Simulation summary

Task: estimate the r2SCAN+rVV10 with HSE06 band edges result for Fm-3m Au(100) on P-3m1 SrZn2P2(0001) (remark: this method failed a lab check: a barrier's change between two metals on one substrate).
Answer: Schottky barrier Φn 0.822 eV and Schottky barrier Φp 0.623 eV

Task: estimate the PBEsol result for MgMnNi4Au2N2 (I4/mmm) ((100) biaxial strain, ε = -2%) (remark: not the ground state).
Answer: lowest optical phonon frequency at Γ (imaginary shown as negative) 58.06 cm⁻¹

Q: What does r2SCAN give for Pd9Al2Sb (P4/mmm)?
A: The g(EF) is 0.63 per eV per atom.

Q: What does r2SCAN with spin–orbit coupling give for hole carriers in zirconium fluoride (ZrF4) (P2_1/c) (remark: The holes are so heavy that they may hop rather than move in bands, which the calculation assumes)?
A: The 900 K Seebeck coefficient when doped to 1e+18 carriers per cubic centimeter is 917 uV/K, the 900 K Seebeck coefficient when doped to 1e+19 carriers per cubic centimeter is 719 uV/K, the 900 K Seebeck coefficient when doped to 1e+20 carriers per cubic centimeter is 521 uV/K and the 900 K Seebeck coefficient when doped to 1e+21 carriers per cubic centimeter is 322 uV/K.

Task: estimate the LDA result for MgZnO2 (P4/mmm) (at 5 GPa).
Answer: calculated band gap Eg 1.75 eV
In the lab, MgZnO2 (alloy, P63mc) shows a band gap of 4.5 eV (film).

Task: estimate the r2SCAN with spin–orbit coupling result for hole carriers in Ag2CdO4 (I4_1/amd) (remark: The undoped crystal's own electrons and holes change the coefficient by 10 μV/K or more up to 10¹⁸ per cm³ at 600 K and up to 10²⁰ at 900 K, and the second set's often at heavier doping and lower temperature too. Those values, of which some even have their sign reversed, hang on the gap, and on giving electrons and holes the same relaxation time. r2SCAN usually makes a gap too narrow. HSE06 gives these bands a gap of 1.99 eV).
Answer: 300 K Seebeck coefficient when doped to 1e+18 carriers per cubic centimeter 753 uV/K, 300 K Seebeck coefficient when doped to 1e+19 carriers per cubic centimeter 555 uV/K, 300 K Seebeck coefficient when doped to 1e+20 carriers per cubic centimeter 358 uV/K and 300 K Seebeck coefficient when doped to 1e+21 carriers per cubic centimeter 172 uV/K

Task: estimate the rVV10 result for ZrPt2S3Se3 (Cm) (remark: doubtful).
Answer: hole eff. mass (directional harmonic avg.) 0.436 mₑ

Q: What does r2SCAN+rVV10 with dielectric-dependent hybrid r2SCAN band edges give for the tetragonal ZnSnAs2(100)/cubic Ge(100) heterojunction, coincidence cell 3 (remark: this method missed its lab check)?
A: The VBO (ZnSnAs2 − Ge) is -0.32 eV and the CBO (ZnSnAs2 − Ge) is -0.31 eV.

Q: What does r2SCAN give for Cu3Nb2O8 (P-1)?
A: The number of electrons in occupied 3d states per Cu atom is 9.2, the mean energy of the filled copper 3d states measured from the valence band edge is -2.10 eV, the number of electrons in occupied 4d states per Nb atom is 2.5, the mean energy of the filled niobium 4d states measured from the valence band edge is -4.48 eV, the number of electrons in occupied 2p states per O atom is 5.0 and the mean energy of the filled oxygen 2p states measured from the valence band edge is -3.47 eV.

Q: What does r2SCAN+U shifted to the HSE06 gap give for Na4FeO3 (Cc)?
A: The n(0) is 1.75, the clamped-ion dielectric permittivity ε(∞) is 3.06, the refractive index n (λ = 589 nm) is 1.84, the Δn(λ → ∞) is 0.072, the double refraction for 589 nm light is 0.084 and the direct-transition absorption onset at α = 1 × 10⁴ cm⁻¹ is 2.63 eV.

Task: estimate the HSEsol result for RuCo2Ni2Al5 (R3m).
Answer: magnetization M 0.23 Bohr magnetons per atom

Task: estimate the r2SCAN result for Fe2As3Te (Pm).
Answer: ħω_p 2.38 eV, √⟨v_F²⟩ 3.99 ×10⁵ m/s, resistivity–mean free path product (ρλ) 37.3 ×10⁻¹⁶ Ω m², minimum plasma frequency 1.24 eV, maximum Drude plasma frequency 3.69 eV and ρλ product along the best axis 16.0 ×10⁻¹⁶ Ω m²